r2SCAN run on Mo2Fe5SiB2 (space group P4/mbm, #127) finished: states at the Fermi level per eV per atom of its element (Mo 4d) = 0.89, states at the Fermi level per eV per atom of its element (Fe 3d) = 0.73, states at the Fermi level per eV per atom of its element (Si 3p) = 0.065, states at the Fermi level per eV per atom of its element (B 2p) = 0.077
r2SCAN run on BiCoSe2 (space group R-3m) (remark: metallic, and in good metals electrons carry most of the heat) finished: bulk over shear modulus = 3.08, longitudinal sound speed = 3.76 km/s, transverse sound speed = 1.79 km/s, mean sound speed = 2.01 km/s, Debye temperature = 212 K, minimum lattice thermal conductivity = 0.51 W/(m K)
r2SCAN run on Y2PtGe6 (space group Cmce, #64) finished: states at the Fermi level per eV per atom of its element (Y 4d) = 0.35, states at the Fermi level per eV per atom of its element (Pt 5d) = 0.14, states at the Fermi level per eV per atom of its element (Ge 4s) = 0.018, states at the Fermi level per eV per atom of its element (Ge 4p) = 0.096
r2SCAN run on Ni3Rh4Ir (space group C2/m) finished: nearest neighbours (Ni–Rh) = 2.57 Å, nearest neighbours (Rh–Ir) = 2.62 Å
r²SCAN+rVV10 run on Tl5NbS4Cl2 (space group Amm2, #38) finished: mean Bader charge (Tl) = 0.67 e, mean Bader charge (Nb) = 1.92 e, mean Bader charge (S) = -0.95 e, mean Bader charge (Cl) = -0.72 e
r²SCAN shifted to the HSE06 gap run on SrHgRuO5 (space group P63/m, #176) finished: computed onset above band gap = 0.08 eV, onset of direct absorption at 10 per μm = 2.75 eV, direct absorption at 589 nm = 0.00 per μm, efficiency of an ideal solar cell 0.5 μm thick by direct absorption = 11.8 %
HSE06 run on Al2SnTe (space group I-42d, #122) finished: computed least direct gap = 1.72 eV, computed band gap with spin-orbit coupling = 1.46 eV
r2SCAN run on ZrCoGe3 (space group Cmmm, #65) finished: colour CIELAB (L*) = 77, colour CIELAB (a*) = 0.00, colour CIELAB (b*) = 1, colour CIELAB (C*) = 1
r2SCAN run on SrCuSeF (space group P4/nmm, #129), (102) slab, CuF termination above SrSe, from the bulk band edges finished: surface electron affinity = 1.9 eV
r2SCAN run on YPtSi (space group Pnma, #62) (remark: metallic, and in good metals electrons carry most of the heat) finished: bulk over shear modulus = 2.05, longitudinal sound speed = 4.98 km/s, transverse sound speed = 2.71 km/s, mean sound speed = 3.02 km/s, Debye temperature = 339 K, minimum lattice thermal conductivity = 0.82 W/(m K)
HSE06 run on 2H-MoTe2 (space group P63/mmc), -3% biaxial strain in the (0001) plane, other dimensions held finished: computed band gap = 1.1 eV; vs experiment: unstrained MoTe2 (2H, P63/mmc): band gap 1.0 eV
r²SCAN+rVV10 with HSE06 band edges run on film of aluminum carbide (0001) (R-3m) on boron phosphide (111)B (F-43m) finished: valence offset (film less substrate) = -1.26 eV, conduction offset (film less substrate) = -1.07 eV